Calculated properties

Compound; Space group; System; Theory; Mean atomic volume [Å³ per atom]; measured
tetragonal ordered Hf₀.₅Zr₀.₅GeO₄; I-4; -; DFT (LDA); 10.1; -
trigonal YPd₂ZnGa₂ intermetallic; P-3m1; -; DFT (r2SCAN); 17.6; -
trigonal calcium magnesium tin chloride CaMgSnCl₆; P-31c; -; r2SCAN+rVV10; 26.1; -
KLiCdS2; P3m1; -; PET-MAD-S 1.6 (machine-learned potential); 23.3; -
trigonal zinc cadmium selenide ZnCd₅Se₆; P31m; -; DFT (PBEsol); 27.1; -
wolframite-type magnesium tungsten oxide; P2/c; -1% uniaxial strain along [010]; hybrid DFT (HSE06); 10.9; unstrained MgWO4 (P2/c): volume 10.98 Å³/atom (diffraction)
rhombohedral cesium silver yttrium chloride CsAg₂YCl₆; R-3; -; SevenNet-l3i5 (machine-learned potential); 35.4; -
orthorhombic Mo₂IrNi intermetallic; Pmmm; -; BEEF-vdW; 14.3; -
tetragonal CaHf₄Ir₅ intermetallic; P4/mmm; -; DFT (r2SCAN); 18.1; -
rhombohedral La₈P₃Se₄F; R-3m; -; r2SCAN+rVV10; 26.9; -
monoclinic Cs₂KRh(CN)₆; P2₁/c; -; DFT (r2SCAN); 22.4; -
rhombohedral titanium tungsten carbide Ti₃WC₄; R-3m; -; DFT (r2SCAN); 10.2; -